First-principles data

Formula & Space group & System & Functional & Remark & Formation enthalpy [eV atom⁻¹] & measured \\
\hline
C4H5NO4S & P-1 & - & r²SCAN+D3(BJ) & doubtful: it includes the strain energy of another functional's geometry & -0.55 & - \\
BiNiV$_2$O$_8$ & P-3m1 & - & r²SCAN+U & - & -1.79 & - \\
zinc-blende GeSi & F-43m & - & r²SCAN+rVV10 & - & 0.01 & - \\
Th$_2$CBr$_2$ & R-3m & - & r²SCAN+rVV10 & - & -1.39 & - \\
Na$_2$LiAg$_2$AuC$_6$ & C2 & - & r²SCAN+D4 & doubtful: it includes the strain energy of another functional's geometry & 0.31 & - \\
cubic boron antimonide & - & - & BLYP & - & 0.41 & - \\
Hf$_2$Ge & I4/mcm & - & mBEEF & - & -0.68 & - \\
BaFe$_2$As$_2$ (Ba122) & I4/mmm & - & r2SCAN meta-GGA & - & -0.68 & - \\
Mg$_3$CdGe$_8$ & R-3m & - & mBEEF & doubtful: it includes the strain energy of another functional's geometry & 0.07 & - \\
Hg$_2$BrI & P4$_2$cm & - & HSE06+D3(BJ) & - & -0.06 & - \\
NaFe$_2$(SO$_3$)$_2$(OH)·H$_2$O & P-1 & - & r²SCAN+U+rVV10 & - & -1.44 & - \\
Sn$_3$Se$_2$I$_2$ & C2/m & - & OFR2 & - & -0.52 & - \\
UPtAs$_2$ & P4/nmm & - & PET-OMat-S (machine-learned potential) & - & -0.63 & - \\
vasilite (Pd$_{16}$S$_7$) & - & non-spin-polarized & r²SCAN+rVV10 & - & -0.32 & Pd16S7 (I-43m): formation enthalpy -0.261 eV per atom (at 298 K, by high-temperature mixing calorimetry) \\
Zr$_4$Pt$_4$PbGeSn$_2$ & Cm & - & r²SCAN+rVV10 & doubtful: it includes the strain energy of another functional's geometry & -1.08 & - \\
YCu2 & Imma & - & r²SCAN+D4 & - & -0.22 & - \\
Hg$_3$O(AsO$_4$) & P2$_1$/c & - & r2SCAN meta-GGA & - & -0.80 & - \\
HfBe$_{13}$ & Fm-3c & - & r2SCAN meta-GGA & - & -0.19 & - \\
Na$_2$ZnTi$_3$O$_8$ & R3m & - & r2SCAN meta-GGA & - & -2.77 & - \\
LuInSe$_2$ & P6$_3$/mmc & - & r²SCAN+rVV10 & - & -1.44 & - \\
Ho$_2$PdGe$_6$ & Amm2 & - & r2SCAN meta-GGA & - & -0.52 & - \\
MoCuZn & P4mm & - & PET-OMAD-S (machine-learned potential) & - & 0.11 & - \\
Ti$_5$Ru$_6$Al & Immm & - & MACE-MPA-0 (machine-learned potential) & - & -0.79 & - \\
Ti$_2$VC$_2$Si & P-6m2 & - & MS-B86bl & - & -0.77 & - \\